Simulation summary

rhombohedral Cr1 Fr1 Te2 [R-3m, #166] by MS2 (remark: doubtful) -> hole mass (harmonic mean over directions) 0.378 m_e
tetragonal In3 Mn1 Pt12 [P4/mmm, #123] by r2SCAN -> states at the Fermi level per eV per atom of its element (Mn 3d) 0.37, states at the Fermi level per eV per atom of its element (Pt 5d) 0.93, states at the Fermi level per eV per atom of its element (In 5s) 0.17, states at the Fermi level per eV per atom of its element (In 5p) 0.11
orthorhombic Cl5 Hg1 K2 Li1 [Cmc21, #36] by r²SCAN+rVV10 -> field gradient Vzz (Li) 0.081 ×10²¹ V/m², field gradient's asymmetry (Li) 0.77, quadrupole coupling size (Li) 0.078 MHz, highest NQR line (Li) 0.043 MHz
Y2Rh4Zn2B [I4/mmm] by r2SCAN -> field gradient Vzz (Y) -4.81 ×10²¹ V/m², field gradient's asymmetry (Y) 0.00, field gradient Vzz (Rh) 7.34 ×10²¹ V/m², field gradient's asymmetry (Rh) 0.36, field gradient Vzz (Zn) 0.27 ×10²¹ V/m², field gradient's asymmetry (Zn) 0.00
monoclinic Dy1 O6 Sb1 Sr2 [P21/c, #14] by r2SCAN -> mean Bader charge (Sr) 1.62 e, mean Bader charge (Dy) 2.17 e, mean Bader charge (Sb) 3.05 e, mean Bader charge (O) -1.41 e
triclinic C2 Cl1 N1 O1 [P-1, #2], at p = 6 GPa by r²SCAN+D3(BJ) -> lowest optical phonon at the zone centre (negative if imaginary) 109.3 cm⁻¹
rhombohedral Ba2 Mn1 O6 Pd1 [R-3m, #166] by r²SCAN+U -> formation energy -2.1 eV/atom
cubic Ca2 Co1 H6 Li1 [Fm-3m, #225] by r2SCAN -> mean spins with what they induce (Co) 1.89 μB
tetragonal Cr1 Ru5 V4 [P4/mmm, #123] by r2SCAN -> volume 14 Å³/atom
NiSn2 [Cmce] by r2SCAN -> reflectance (450 nm) 57 %, reflectance (550 nm) 62 %, reflectance (633 nm) 61 %, reflectance (650 nm) 61 %
rhombohedral ordered In0.5Al0.5F3 [R-3, #148] by r²SCAN shifted to the HSE06 gap -> onset of direct absorption at 1 per μm 8.09 eV, calculated onset above band gap 0.35 eV, onset of direct absorption at 10 per μm 8.44 eV, direct absorption at 589 nm 0.00 per μm, efficiency of an ideal solar cell 0.5 μm thick by direct absorption 0.0 %
Cs2Ag2HfTe4 [C222] by r²SCAN+rVV10 -> mean Bader charge (Cs) 0.78 e, mean Bader charge (Ag) 0.04 e, mean Bader charge (Hf) 1.72 e, mean Bader charge (Te) -0.84 e
trigonal Cr3 I7 Te1 [P3m1, #156] by r²SCAN+U+rVV10 -> energy above hull 14 meV/atom, density 5.42 g/cm³, formation energy with spin-orbit coupling -0.509 eV/atom
orthorhombic N3 P1 Zn2 [Cmce, #64] by LDA -> mean electron effective mass 0.51 m_e
Ba2Sr(PO4)2 [R-3m] by r2SCAN -> shear modulus 39.0 GPa, Young's modulus 101 GPa, Poisson ratio 0.30, density 4.97 g/cm³, hydrostatic bulk modulus 83.3 GPa, universal anisotropy index 0.36
tetragonal B2 Ga1 Mg2 Rh5 [P4/mbm, #127], pair of Ga_Mg and Mg_Ga antisite defects, charge: 0 by r2SCAN -> energy to exchange two nearby atoms 1.47 eV
Ti6C4As [Cmcm] by r2SCAN -> field gradient Vzz (As) -4.99 ×10²¹ V/m², field gradient's asymmetry (As) 0.65, quadrupole coupling size (As) 37.5 MHz, highest NQR line (As) 20.0 MHz
RaGa2Br8 [C2/m] by r²SCAN+rVV10 shifted to the HSE06 gap -> refractive index at 589 nm (along b) 1.87, refractive index at 589 nm (at 51° from a) 1.88, refractive index at 589 nm (at 32° from c) 1.90
B1 InSe, +3% strain applied along the [001] axis by r2SCAN (remark: without LO-TO splitting) -> highest zone-center phonon frequency 108 cm-1; vs expt.: unstrained InSe (gamma (layered), R3m): highest zone-centre phonon = 227 cm⁻¹ (Raman)
CuNbO3 [C2/m], Tb on Cu's site, site 4g at 0 0.15 0, in the growth that favours it most by r²SCAN with HSE06 band edges (remark: further charges may be stable) -> formation energy with Fermi level at valence band top (charge +2) -0.71 eV
triclinic H1 O5 P1 V1 [P-1, #2] by r²SCAN+U -> formation energy -2.2 eV/atom
rhombohedral Cu1 Rh2 Sr1 [R3m, #160] by r2SCAN -> mean Bader charge (Sr) 1.41 e, mean Bader charge (Rh) -0.61 e, mean Bader charge (Cu) -0.19 e
trigonal As2 Hg1 O6 [P-31m, #162], electrons in the conduction band by HSE06 with spin–orbit coupling -> Seebeck coefficient at 600 K (doping 1e+18 per cm³) -403 μV/K, Seebeck coefficient at 600 K (doping 1e+19 per cm³) -212 μV/K, Seebeck coefficient at 600 K (doping 1e+20 per cm³) -69 μV/K
rhombohedral Na1 Se2 Sm1 [R-3m, #166], As_Se defect, in the growth limit that most favours this defect by r²SCAN+rVV10 with HSE06 band edges -> formation energy with Fermi level at valence band top (charge +3) 0.80 eV, formation energy with Fermi level at valence band top (charge 0) 1.18 eV, formation energy with Fermi level at valence band top (charge -1) 2.23 eV